Task: estimate the DFT (PBEsol) result for WHfN2 in P-6m2.
Answer: cell volume per atom 10.8 A^3/atom

Task: estimate the r2SCAN+rVV10 result for CsBOS in R3m.
Answer: cell volume per atom 25.5 A^3/atom

Q: What does r2SCAN meta-GGA give for TiBaO<sub>2</sub>S in No. 99?
A: The cell volume per atom is 18.2 A^3/atom.

In the lab, unstrained Ta2C (P-3m1) shows a volume of 13.77 Å³/atom (293 K, diffraction).
Task: estimate the RPBE result for anti-CdI2-type Ta<sub>2</sub>C (-3.6% (0001) biaxial strain).
Answer: cell volume per atom 13.4 A^3/atom